Simulation summary

Within HSE06 hybrid DFT, Sr2CaWO6 (I4/m) is found to have a computed band gap of 4.55 eV. Experiment gives Sr2CaWO6 (P21/c) a band gap of 3.6 eV (powder, diffuse reflectance). Cd₄HgSeTe₄ (I4̄) was studied in PET-MAD-S 1.6 (machine-learned potential), where its bulk modulus B_0 equals 40 GPa. Within r2SCAN+rVV10, AgCuSiSe3 (Cc) is found to have a cell volume per atom of 22.2 Å³/atom. Within r2SCAN+rVV10, C34H20CaO8 (P-1) is found to have a computed E_g (direct) of 2.83 eV. Within r2SCAN+rVV10 with HSE06 band edges, P63/mmc Dy(0001) on R-3c Ga2O3(0001) (remark: this method failed a lab check: a barrier's change between two metals on one substrate; 4f levels left out) is found to have a Φ_Bn of -0.02 eV and a Φ_Bp of 4.65 eV. Niobium-site molybdenum (site 2 of 4) in Nb₄O₁₂V (P1) (site fraction 1/8) was studied in MS-B86bl, where its total magnetization of the cell equals 3 Bohr magnetons and its highest spin magnetic moment among all atomic sites equals 1.738 Bohr magnetons. Within B3LYP, rock-salt PbTe (Fm-3m) is found to have a computed E_g (direct) of 1.75 eV. In the lab, it shows a smallest direct gap of 0.32 eV (rocksalt, 300 K, direct). Within r2SCAN meta-GGA, CuPaS₃ (Cmcm) is found to have a centre of gravity of the occupied S 3p states with respect to the top of the valence band of -3.65 eV. Within PBEsol+DMFT, Al₃CoPt₂ (P4/mmm) is found to have a largest persistent d-electron local moment in the paramagnet of 0.248 Bohr magnetons, a largest instantaneous d-shell magnetic moment of 1.323 Bohr magnetons and a mass enhancement m*/m of 1.243. BaO₈Te₃ (C2/c) was studied in r2SCAN shifted to the HSE06 gap, where its n(589 nm) at 28° from the a axis equals 1.98, its n (E ∥ b, λ = 589 nm) equals 2.00 and its refractive index at 53° from [001] at a wavelength of 589 nm equals 2.12. Within HSE06 hybrid DFT, Co4AmO8 (C2/m) is found to have a maximum absolute site-projected moment within Am spheres of 4.79 Bohr magnetons. Within HSE06 hybrid DFT, Mg₅Si₃Sr (Cmcm) is found to have a computed band gap of 0.00 eV. Within r2SCAN+U, LiCdCoF6 (C2/c) is found to have an electron band mass of 17.00 m0. Ga₈In (I4/mmm) was studied in r2SCAN meta-GGA, where its Re ε_r at 633 nm wavelength equals -58 and its ε″(633 nm) equals 20. SrIrF6 (R-3) was studied in r2SCAN meta-GGA, where its electron band mass equals 17.00 m0. C₂₂H₁₄N₂ (P2₁/c) (at a pressure of 4 GPa) was studied in rVV10, where its electron band mass equals 1.16 m0. Fm-3m SrF2(110) on P4mm PbTiO3(100) was studied in r2SCAN+rVV10 with HSE06 band edges, where its band offset VBM(SrF₂) − VBM(PbTiO₃) equals -3.26 eV and its band offset CBM(SrF₂) − CBM(PbTiO₃) equals 2.95 eV. the Ag₂Al₂SeTe₃ (111̄) surface (C2) was studied in r2SCAN meta-GGA, where its E_surf equals 0.33 J/m². Within r2SCAN meta-GGA, CrRuTaTi (P4mm) is found to have a N(E_F) of 0.47 per eV per atom. Within r2SCAN+rVV10, C₁₈H₂₄Br₄I₂S₈ (C2/m) is found to have a computed minimum vertical band gap in the presence of SOC of 0.68 eV. Within r2SCAN+U, MnTiTeO6 (P-31c) (at 600 K) is found to have a lattice thermal conductivity κ_L in the a direction of 3.2 W m-1 K-1, a κ_L along b of 3.2 W m-1 K-1 and a κ_ph ∥ c of 2.1 W m-1 K-1. Within GAM, the LaSiZn (112̄0) surface (P6̄m2) (d_slab = 23.0 Å) is found to have a work function Φ of 3.24 eV. Within r2SCAN meta-GGA, the tetragonal BMn₂ (310) surface is found to have an E_surf of 2.57 J/m². The (100) surface of Cs2MgBr4 (I4/mmm) (8.0 Å film) was studied in HSE06 hybrid DFT, where its surface electron affinity χ equals 1.77 eV. Within r2SCAN meta-GGA, Ag₃Cu₂Sc₃ (P6̄2m) is found to have a shear modulus of 36.5 GPa, a Young's modulus (Y) of 96.7 GPa, a Poisson coefficient of 0.32, a crystal density of 6.76 g/cc, a bulk modulus (K) of 90.0 GPa and a universal anisotropy of 0.25. Within r2SCAN meta-GGA, dhcp La is found to have a N(E_F) of 1.63 per eV per atom. La2SnSi2 (P4/mbm) was studied in r2SCAN meta-GGA, where its perceptual lightness L* equals 78, its redness (a*) equals 0.00, its CIELAB yellow-blue coordinate b* equals 1 and its CIELAB chroma C* equals 2. CCr₂Zn (P6₃/mmc) was studied in r2SCAN meta-GGA, where its net magnetic moment μ equals 0.00 μ_B/atom. Within HSE12s, the Al₃Ti₂Zn (100) surface (Cmmm) (d_slab = 5.8 Å) (remark: doubtful: it includes the strain energy of another functional's geometry) is found to have an E_surf of 2.01 J/m². Zr3As2P (P-3m1) was studied in r2SCAN meta-GGA, where its absorptive part of the interband relative permittivity at 3 eV equals 12 and its absorptive part of the interband relative permittivity at 5 eV equals 11. Within PET-OMat-S (machine-learned potential), MgNb₂Rh₃ (P4/mmm) is found to have a cell volume per atom of 15.8 Å³/atom. Within DD-RSH-CAM, O vacancy in SrGaO(BO3) (Pbam) (site 8i at 0.01 0.23 0.3) (remark: further charges may be stable; By its imaginary polar vibration the perfect crystal would distort at 0 K, and these numbers are for the undistorted form) is found to have a (2+/0) defect level above the top of the valence band of 5.29 eV and a (2+/0) defect level below the bottom of the conduction band of 2.86 eV.